Calculated properties

TaTi2C (P6_3/mmc), pressurized to 20 GPa
functional: PBEsol+DMFT
electronic heat capacity coefficient γ: 8.944 mJ/(mol K²)

Ba2V2Ni2AsP3 (C2)
functional: PBEsol+DMFT
electronic heat capacity coefficient γ: 62.85 mJ/(mol K²)

InPt4La2Ge3 (P-4m2)
functional: DFT-r2SCAN
energy above hull: 25 meV/atom
cohesive energy: 5.46 eV/atom
states at Fermi level: 0.52 per eV per atom
unenhanced Sommerfeld coefficient: 12.3 mJ/(mol K²)
density: 11.42 g/cm³
formation energy with spin-orbit coupling: -0.975 eV/atom

a-Hf0.5Si0.29La0.21O1.9
functional: r²SCAN+rVV10
remark: a learned potential made the glass
vibrational entropy at 300 K: 2.36 k_B per atom
zero-point energy: 75.1 meV/atom

GaTi7N2 (Fm-3m)
functional: PBEsol+DMFT
electronic heat capacity coefficient γ: 44.76 mJ/(mol K²)

V2AuO6 (P-1)
functional: r²SCAN+U
vibrational entropy (50 K): 18.9 J/(mol K)
vibrational entropy (100 K): 54.0 J/(mol K)
vibrational entropy (200 K): 126.0 J/(mol K)
vibrational entropy (298 K): 185.4 J/(mol K)
vibrational entropy (600 K): 316.8 J/(mol K)
vibrational entropy (1000 K): 424.8 J/(mol K)

La2AsTe (P4/mmm)
functional: DFT-r2SCAN
entropy at 298.15 K: 169.68 J/(mol K)

Ag2Ga with 1/9 substitution of Ga atoms by In
functional: DFT-r2SCAN
volume change on forming from the elements: -6.48 %
heat of formation: -0.0120 eV/atom
energy above competing phases: 0.0041 eV/atom

Ti2WTa3C6 (P-3m1), uniaxial strain ∥ [11-20]: +0.5%
functional: PBEsol+DMFT
electronic heat capacity coefficient γ: 12.67 mJ/(mol K²)

Ga2CoGd (Cmmm)
functional: DFT-r2SCAN
energy above hull: 49 meV/atom
cohesive energy: 4.11 eV/atom
states at Fermi level: 0.56 per eV per atom
unenhanced Sommerfeld coefficient: 5.28 mJ/(mol K²)
density: 8.10 g/cm³

omega-Nb (P6/mmm)
functional: DFT-r2SCAN
energy above hull: 189 meV/atom
cohesive energy: 6.24 eV/atom
states at Fermi level: 0.90 per eV per atom
unenhanced Sommerfeld coefficient: 2.13 mJ/(mol K²)
density: 8.40 g/cm³
measured: Nb (Im-3m): cohesive energy = 7.71 eV per atom; Nb (bc cubic, Im-3m): density = 8.57 g/cm³ (293 K); Nb (bcc, Im-3m): Sommerfeld coefficient = 7.8 mJ/(mol K²)

AlB (R-3m)
functional: DFT-r2SCAN
lowest optical phonon at the zone centre (negative if imaginary): 180.0 cm⁻¹
mean linear thermal expansion coefficient at 300 K: 11.24 10⁻⁶/K
thermal expansion coefficient across the c axis at 300 K: 7.933 10⁻⁶/K
thermal expansion coefficient along the c axis at 300 K: 17.85 10⁻⁶/K
mean Grüneisen parameter at 300 K: 1.759
heat capacity at constant pressure at 300 K: 36.34 J/(mol K)

HgKAs (P6_3/mmc)
functional: r²SCAN+rVV10
energy above hull: 0.0 meV/atom
cohesive energy: 2.02 eV/atom
states at Fermi level: 0.03 per eV per atom
unenhanced Sommerfeld coefficient: 0.24 mJ/(mol K²)
density: 6.01 g/cm³
formation energy with spin-orbit coupling: -0.474 eV/atom

TbAsS (Pnma)
functional: DFT-r2SCAN
energy above hull: 0.0 meV/atom
states at Fermi level: 0.005 per eV per atom
unenhanced Sommerfeld coefficient: 0.036 mJ/(mol K²)
density: 7.03 g/cm³

AlAuAg2F6 (C2/m)
functional: DFT-r2SCAN
isochoric heat capacity (50 K): 67 J/(mol K)
isochoric heat capacity (100 K): 120 J/(mol K)
isochoric heat capacity (200 K): 183 J/(mol K)
isochoric heat capacity (298 K): 212 J/(mol K)
isochoric heat capacity (600 K): 238 J/(mol K)
isochoric heat capacity (1000 K): 245 J/(mol K)

galena (PbS)
functional: DFT (LDA)
mean linear thermal expansion coefficient at 300 K: 18.73 10⁻⁶/K
mean Grüneisen parameter at 300 K: 2.147
heat capacity at constant pressure at 300 K: 49.96 J/(mol K)
entropy at 298.15 K: 87.64 J/(mol K)
measured: linear thermal expansion coefficient = 20.3 10⁻⁶/K (cubic), Grüneisen parameter = 2.5 (powder, 300 K, thermodynamic), heat capacity = 49.4 J/(mol K), standard entropy = 21.84 cal/(mol K) (galena, 298.15 K)